Simulation summary

When orthorhombic ZrGeTe$_4$ in Cmc2$_1$, no. 36 is calculated with GW (G0W0 from r²SCAN), the calculated smallest direct gap is 0.89 eV, the Z$_{VBM}$ is 0.75, the renormalisation factor Z at the conduction-band minimum is 0.74, the calculated band gap with SOC is 0.68 eV and the calculated lowest direct bandgap including spin-orbit interaction is 0.79 eV. Measurements on ZrGeTe4 (Cmc21) find an optical gap of 0.5 eV (roughly, an indirect gap, at room temperature, from a Tauc plot, on bulk flakes).
When H in an interstitial position ($\mathrm{H_{i}}$) in monoclinic MgZn$_2$(AsO$_4$)$_2$ in P2$_1$/c, no. 14 (at the chemical potential limit most favorable to the defect) is calculated with r²SCAN with HSE06 band edges, the formation energy (E$_F$ = E$_g$/2) is 0.38 eV.
When tetragonal Pt$_5$Mn in P4/mmm, no. 123 is calculated with OFR2 (remark: not the ground state), the atomic volume is 14.9 Å³ per atom.
We ran MACE-MPA-0 (machine-learned potential) on Mg2SnO4 in Cmc21 and found that its ΔH$_f$ is -2.33 eV per atom.
When tetragonal Sc$_2$ZrRh$_5$Ge$_2$ in P4/mbm, no. 127 is calculated with r2SCAN meta-GGA, the 400–700 nm absorption cross section per volume of a sphere in water in the small-particle limit is 14 μm²/μm³ and the 700–1350 nm absorption cross section per volume of a sphere in water in the small-particle limit is 4.9 μm²/μm³.
We ran r²SCAN+rVV10 on an AuSn (10$\bar{1}$0) (P6$_3$/mmc)/Gd$_2$Ti$_2$O$_7$ (110) (Fd$\bar{3}$m) stack and found that its minimum distance across the interface d$_{min}$ is 2.08 Å and its interfacial dipole energy is 1.28 eV.
When Y12Cu6Bi in Im-3 is calculated with r2SCAN meta-GGA, the stiffness coefficient c$_{11}$ is 74.3 GPa, the stiffness coefficient c$_{12}$ is 44.7 GPa and the stiffness coefficient c$_{44}$ is 28.6 GPa.
We ran HSE06 hybrid DFT on triclinic BaV$_3$(BO$_3$)$_4$ in P1, no. 1 and found that its calculated VBM–CBM gap is 1.29 eV.
When monoclinic HfNbSeTe$_3$ in Pm, no. 6 is calculated with DFT (PBEsol) (remark: doubtful: it includes the strain energy of another functional's geometry), the ΔH$_f$ is -0.70 eV per atom.
We ran r2SCAN meta-GGA on La3Pd4Si4 in Immm and found that its phonon cutoff energy is 46 meV.
When cubic Cd$_3$BeTe$_4$ in P$\bar{4}$3m, no. 215 (at T = 300 K) is calculated with r²SCAN+rVV10, the cutoff frequency for 50% of the phonon heat transport is 31 cm⁻¹ and the cutoff frequency for 90% of the phonon heat transport is 63 cm⁻¹.
When orthorhombic Pd$_2$As in Cmc2$_1$, no. 36 is calculated with HSE06+SOC, the intrinsic c-axis conductivity normalised by the relaxation time τ at 300 K is 190 ×10¹⁸ per Ω m s, the intrinsic c-axis conductivity normalised by the relaxation time τ at 600 K is 190 ×10¹⁸ per Ω m s and the intrinsic c-axis conductivity normalised by the relaxation time τ at 900 K is 190 ×10¹⁸ per Ω m s.
We ran HSE06 hybrid DFT on Bi incorporated on the Zn sublattice ($\mathrm{Bi_{Zn}}$) in rhombohedral indium gallium zinc oxide in R3m, no. 160 (remark: further charges may be stable) and found that its triple donor level (+3/+2) above E$_v$ is 0.67 eV, its triple donor level (+3/+2) below E$_c$ is 2.35 eV, its double donor level (+2/+1) above E$_v$ is 1.07 eV, its double donor level (+2/+1) below E$_c$ is 1.96 eV, its donor level (+1/0) above E$_v$ is 3.00 eV and its donor level (+1/0) below E$_c$ is 0.03 eV.
We ran RPBE on zinc selenide (remark: of the electrons alone, at long wavelengths) and found that its optical index n is 2.68 and its Δn is 0.000. Experimentally, ZnSe (F-43m) has a refractive index of 2.62 (average index).
When a neutral missing N atom ($\mathrm{V_{N}}$) in cubic Cs$_2$MgFeC$_6$N$_6$ in Fm$\bar{3}$m, no. 225 (calculated in a cell of 32 atoms) is calculated with r2SCAN meta-GGA, the cell spin magnetic moment is 1.001 μ_B and the largest atomic spin magnetic moment is 0.403 μ_B.
When layered LiRhO$_2$ in R$\bar{3}$m, no. 166 (at T = 300 K) is calculated with r2SCAN meta-GGA, the median mean free path of heat carriers is 7.8 nm, the median phonon group velocity (heat-carrying modes) is 3.7 km/s and the median relaxation time of heat-carrying phonons is 1.8 ps.